Simulation summary

* gallium(III) nitride (GaN), complex of a silicon substitutional on gallium and a silicon substitutional on gallium: HSE06 binding energy (positive if they attract) (Si_Ga(+1) + Si_Ga(+1) → Si_Ga–Si_Ga(+2)) -0.59 eV
* film of NbN(100) [Fm-3m] on AlGaAs₂(112) [P-4m2] [zincblende (110)]: r2SCAN+rVV10 (remark: this method failed a lab check: work of separation) work of separation 1.15 J/m²
* monoclinic Zn₄V₂O₉ (space group P2₁), aluminum substitutional on zinc, Wyckoff position 2a (0.28, 0.7, 0.39): r2SCAN with HSE06 band edges (remark: further charges may be stable) transition level above valence band (+1/0) 2.96 eV, transition level below conduction band (+1/0) 1.03 eV
* tetragonal Sc₃Ir₂Ni (101) (space group P4/mmm), slab thickness = 6.0 Å: r2SCAN surface energy 2.05 J/m²
* Ni2TaAl (space group Fm-3m): r2SCAN resistivity at 300 K 63.0 μΩ cm
* tetragonal SrIn₂Ga₂ (space group I4/mmm): r2SCAN permittivity at 633 nm (ε1) -2.4, permittivity at 633 nm (ε2) 21
* Gd2FeCo2 (space group Immm): r2SCAN plasma frequency 3.58 eV, rms Fermi velocity 3.64 ×10⁵ m/s, resistivity times mean free path 15.9 ×10⁻¹⁶ Ω m², lowest plasma frequency 2.88 eV, highest plasma frequency 3.90 eV, resistivity times mean free path along best axis 13.4 ×10⁻¹⁶ Ω m²
* orthorhombic NaGe₃P₃ (space group Pmc2₁): HSE06+D3 volume 21.1 Å³ per atom [observed: volume 22.51 Å³/atom (93 K, diffraction)]